With DFT-PBEsol, we obtain for VPd<sub>2</sub>Au (P4/mmm, tetragonal) a bulk modulus of 199 GPa.
Calculations on PbO (plumbous oxide) (P4<sub>2</sub>/mnm, tetragonal) with DFT-r2SCAN yield a volume of 19 Å³/atom. Experimentally, PbO (P4/nmm) has a volume of 19.64 Å³/atom (2 K, diffraction).
Calculations on rutile tin(IV) oxide with DFT-PBEsol yield a lowest optical phonon at the zone centre (negative if imaginary) of 103.7 cm⁻¹.
With DFT-r2SCAN, we obtain for Ag<sub>4</sub>GaSn (Imma, orthorhombic) a wavelength (dip in reflectance) of 520 nm and a reflectance (dip in reflectance) of 64 %.
Calculations on InGa<sub>3</sub>Sb<sub>4</sub> (P-4m2, tetragonal) with PBEsol+D3(BJ) yield a formation energy of 0.0 eV/atom.
With r2SCAN+rVV10, we obtain for C<sub>6</sub>H<sub>4</sub>O<sub>2</sub>NI (P2<sub>1</sub>, monoclinic) a quadrupole coupling size (I) of 1811 MHz and a highest NQR line (I) of 543 MHz.
Calculations on Y<sub>6</sub>GeBi<sub>2</sub>Te<sub>3</sub> (C2/m, monoclinic) with r2SCAN+rVV10 yield an interband ε2 (0.5 eV) of 11, an interband ε2 (0.75 eV) of 2.9, an interband ε2 (1 eV) of 2.0, an interband ε2 (1.25 eV) of 1.9, an interband ε2 (1.5 eV) of 4.5 and an interband ε2 (2 eV) of 8.6.
With r2SCAN0, we obtain for LaCu<sub>2</sub> (P6/mmm, hexagonal) a lattice constant a of 4.344 Å and a lattice constant c of 3.856 Å. Measurements on LaCu2 (P6/mmm) find a = 4.346, c = 3.82 Å (300 K, powder X-ray diffraction).
Calculations on CaSc<sub>2</sub>Au<sub>4</sub>Al (R-3m, rhombohedral) with DFT-r2SCAN yield a width of hyperbolic range of 0.00 eV and a mean interband ε2 from 800 to 2500 nm of 45.
Calculations on electron transport in Mg<sub>2</sub>Ga<sub>2</sub>S<sub>5</sub> (P-3m1, trigonal) with HSE06 + SOC yield a Seebeck coefficient at 900 K (doping 1e+18 per cm³) of -477 μV/K, a Seebeck coefficient at 900 K (doping 1e+19 per cm³) of -285 μV/K and a Seebeck coefficient at 900 K (doping 1e+20 per cm³) of -137 μV/K.
Calculations on RaNi<sub>3</sub>V<sub>2</sub>O<sub>8</sub>(OH)<sub>2</sub> (R-3m, rhombohedral) with r2SCAN+U yield an electron mass (in the ab plane) of 10 m_e and an electron mass (along c) of 15 m_e.
With DFT-r2SCAN, we obtain for Ga<sub>3</sub>BN<sub>4</sub> (Cm, monoclinic) (remark: signs depend on the cell's orientation) a second-harmonic coefficient (d31) of -2.50 pm/V, a second-harmonic coefficient (d33) of -2.34 pm/V, a second-harmonic coefficient (d13) of 1.58 pm/V, a second-harmonic coefficient (d32) of 1.40 pm/V, a second-harmonic coefficient (d11) of -0.98 pm/V and a second-harmonic coefficient (d12) of 0.58 pm/V.